First-principles data

PBEsol gives Ga2SeTeS (Cc) (remark: doubtful) a static dielectric constant of 12.

r2SCAN+rVV10 gives Si(110)/LiB3O5(100) a work of separation of 1.47 J/m², a shortest distance across of 1.71 Å and an interface dipole of 1.77 eV.

r2SCAN predicts that a neutral Ba vacancy in BaMnAsF (P4/nmm) (Ba-rich) has a unrelaxed formation energy of 6.35 eV and a change of net moment of 0.0 μB.

r2SCAN+U shifted to the HSE06 gap gives MoSnScO6 (P42nm) a computed onset above band gap of 0.04 eV, an onset of direct absorption at 10 per μm of 3.55 eV, a direct absorption at 589 nm of 0.00 per μm and an efficiency of an ideal solar cell 0.5 μm thick by direct absorption of 11.6 %.

r2SCAN predicts that Ba4In6O13 (Iba2) has a rms displacement at 298 K (O, a) of 0.104 Å, a rms displacement at 298 K (O, b) of 0.098 Å and a rms displacement at 298 K (O, c) of 0.100 Å.

MS1 gives CaCu3SiGe3O12 (R-3) (remark: doubtful: it includes the strain energy of another functional's geometry) a formation energy of -1.7 eV per atom.

r2SCAN gives molybdenum diphosphide (C2/m) (under biaxial strain of -1.5% in the (001) plane) a lowest optical phonon at the zone centre (negative if imaginary) of 190.6 cm⁻¹.

r2SCAN+rVV10 gives MoVTa3Se10 (R3m) a bulk modulus of 46 GPa.

r2SCAN gives the (01-12) face of wurtsalt ZrZnN2 a surface energy of 1.4 J/m².

r2SCAN+rVV10 gives Ba2RhCu2 (R-3m) a field gradient Vzz (Ba) of -8.08 ×10²¹ V/m², a field gradient's asymmetry (Ba) of 0.00, a quadrupole coupling size (Ba) of 46.1 MHz, a highest NQR line (Ba) of 23.0 MHz, a field gradient Vzz (Rh) of 7.09 ×10²¹ V/m² and a field gradient's asymmetry (Rh) of 0.00.

r2SCAN+U predicts that FeBa3SbO7 (I4mm) has a mean phonon frequency (Ba) of 112 cm-1, a mean phonon frequency (Fe) of 238 cm-1, a mean phonon frequency (Sb) of 239 cm-1 and a mean phonon frequency (O) of 370 cm-1.

PBEsol predicts that fluorite-type iron disilicide (under biaxial strain of -0.5% in the (111) plane) has a lowest optical phonon at the zone centre (negative if imaginary) of 310.2 cm⁻¹.

r2SCAN gives GaCo2La (R-3m) an absorption of a small sphere in water (400 to 700 nm) of 19 μm²/μm³ and an absorption of a small sphere in water (700 to 1350 nm) of 5.5 μm²/μm³.

r2SCAN predicts that InTaTiC (P-6m2) has a field gradient Vzz (Ti) of 1.97 ×10²¹ V/m², a field gradient's asymmetry (Ti) of 0.00, a quadrupole coupling size (Ti) of 11.8 MHz, a highest NQR line (Ti) of 2.52 MHz, a field gradient Vzz (Ta) of 12.9 ×10²¹ V/m² and a field gradient's asymmetry (Ta) of 0.00.

r2SCAN+rVV10 predicts that BiSnInLa (Pmmm) has a states at the Fermi level per eV per atom of its element (La 5d) of 0.40, a states at the Fermi level per eV per atom of its element (La 4f) of 0.16, a states at the Fermi level per eV per atom of its element (In 5s) of 0.086, a states at the Fermi level per eV per atom of its element (In 5p) of 0.24, a states at the Fermi level per eV per atom of its element (Sn 5s) of 0.049 and a states at the Fermi level per eV per atom of its element (Sn 5p) of 0.47.

r2SCAN+rVV10 gives WSi2(101)/BaPdS2(110) a shortest distance across of 2.24 Å and an interface dipole of 1.97 eV.

r2SCAN predicts that CuAgBaS2 (Cmme) has an electrons per atom (filled shells, Ag 4d) of 9.8, a band centre from the valence band top (filled shells, Ag 4d) of -3.93 eV, an electrons per atom (filled shells, Ba 5p) of 6.0, a band centre from the valence band top (filled shells, Ba 5p) of -13.37 eV, an electrons per atom (filled shells, Cu 3d) of 9.7 and a band centre from the valence band top (filled shells, Cu 3d) of -2.03 eV.

r2SCAN+rVV10 gives demicheleite-(Cl) (BiSCl) (Pnma) a computed least direct gap with spin-orbit coupling of 1.58 eV. In experiments on BiSCl (Pnma), the band gap is 1.89 eV (experimental value quoted from Springer Materials).

r2SCAN predicts that SrYB12 (P4/mmm) has a field gradient Vzz (Sr) of 0.24 ×10²¹ V/m², a field gradient's asymmetry (Sr) of 0.00, a quadrupole coupling size (Sr) of 1.76 MHz, a highest NQR line (Sr) of 0.294 MHz, a field gradient Vzz (Y) of -0.18 ×10²¹ V/m² and a field gradient's asymmetry (Y) of 0.00.

r2SCAN predicts that PaScK2S4 (P2/m) has a volume of 25 Å³ per atom.

r2SCAN+rVV10 predicts that C8H24F6N2Tc (R-3) has a nearest neighbours (H–C) of 1.09 Å, a nearest neighbours (N–C) of 1.49 Å and a nearest neighbours (Tc–F) of 1.94 Å.

r2SCAN+rVV10 gives SnBaLi2Te4 (I-42m) a density of 4.88 g/cm³, an energy above competing phases of 2 meV/atom and a cohesive energy of 3.43 eV/atom.

r2SCAN gives Ga2Cd2O5 (R3m) a lowest optical phonon at the zone centre (negative if imaginary) of 33.92 cm⁻¹.

r2SCAN+U+rVV10 predicts that MnInO(AsO4) (P-1) has a density of 5.32 g/cm³ and an energy above competing phases of 21 meV/atom.

r2SCAN gives RhFe2 (I4/mmm) a states at the Fermi level per eV per atom of its element (Fe 3d) of 0.54 and a states at the Fermi level per eV per atom of its element (Rh 4d) of 0.21.

r2SCAN gives sigma-AlNb2 (600 K) a frequency below which heat is carried (50%) of 80 cm-1 and a frequency below which heat is carried (90%) of 130 cm-1.

r2SCAN+rVV10 predicts that Np3NaCs3S8 (R-3m) has a formation energy of -1.7 eV per atom.

r2SCAN+U+rVV10 predicts that Ni2NaRb3Cl9 (P-3m1) has a volume of 24 Å³ per atom.

PBEsol+D3(BJ) predicts that 4H-silicon carbide (under biaxial strain of -1.2% in the (0001) plane) has a computed smallest direct gap of 3.191 eV. As measured, unstrained SiC (cubic, F-43m) has a smallest direct gap of 6.0 eV (300 K).

HSE06 predicts that Ga-site Hf in Ga2S2Te (I41md) (1 of 16 replaced) has a substitution energy of 0.1 eV.

r2SCAN gives Ti4C2SbS (P-6m2) a computed band gap with spin-orbit coupling of 0.00 eV.

r2SCAN predicts that L12 Pt3Mn (600 K) has a median free path (heat carriers) of 9.3 nm, a median speed (heat carriers) of 1.9 km/s and a median lifetime (heat carriers) of 4.4 ps.